Reported measurements

compound, source, unit cell volume [Å³]
"CdGeP2 (I-42d, 16 atoms per cell)", measured, 355.1
"AgZn (β', cP2, Pm-3m, Z = 1)", measured, 31.55
"Li9Al4 (C2/m, Z = 2, 298 K, diffraction)", measured, 446.1
"Pb2Cl2CO3 (phosgenite, P4/mbm, Z = 4)", measured, 590.2
"BaTiO3 (P4mm, Z = 1, 295 K, powder XRD)", measured, 64.51
"AlN (wurtzite, P63mc, Z = 2)", measured, 41.73
"Ga (R-3m, hexagonal axes, 66 atoms per cell, 191 K, diffraction)", measured, 1217
"K2SO3 (P-3m1, 12 atoms per cell)", measured, 211.1